First-principles data

When tetragonal Bi1 F1 Ni1 O2 (space group P4mm, no. 99) is calculated with DFT-HSE06, the computed band gap is 1.9 eV. When monoclinic C1 N3 Ta3 W1 (space group Pm, no. 6) is calculated with DFT-PBEsol, the computed band gap is 0.0 eV. We ran PBEsol0 on rhombohedral In2 La1 O6 Sc1 (space group R-3, no. 148) (+1.6% uniaxial strain along [11-20]) and found that its computed band gap is 5.0 eV. When tetragonal Br1 H4 P1 (space group P4/nmm, no. 129) (+1.5% shear strain between [100] and [001]) is calculated with HSE06+D3, the computed band gap is 5.3 eV. We ran DFT-r2SCAN on Na5Tl2O5 (space group C2/m) and found that its computed band gap is 0.0 eV. We ran DFT-HSE06 on orthorhombic Gd1 H1 Ni2 Si1 (space group Cmcm, no. 63) and found that its computed band gap is 0.0 eV. When trigonal Hg1 O8 Re2 (space group P-3, no. 147) is calculated with DFT-HSE06, the computed band gap is 4.4 eV. We ran DFT-HSE06 on cubic Ba1 F6 Si1 (space group F-43m, no. 216) and found that its computed band gap is 10.1 eV. We ran DFT-PBEsol on trigonal Ga2 In2 N1 Sb3 (space group P3m1, no. 156) and found that its computed band gap is 0.0 eV. When tetragonal Ga1 Te2 Tl1 (space group I4/mcm, no. 140) is calculated with r²SCAN+rVV10, the computed band gap is 0.7 eV. As measured, Ga1 Te2 Tl1 (I4/mcm) has a band gap of 0.84 eV (thermal gap from electrical transport). When monoclinic As1 P1 Se4 (space group C2/c, no. 15) is calculated with DFT-HSE06, the computed band gap is 1.4 eV. We ran DFT-r2SCAN on AgAl (space group P21/m) and found that its computed band gap is 0.0 eV.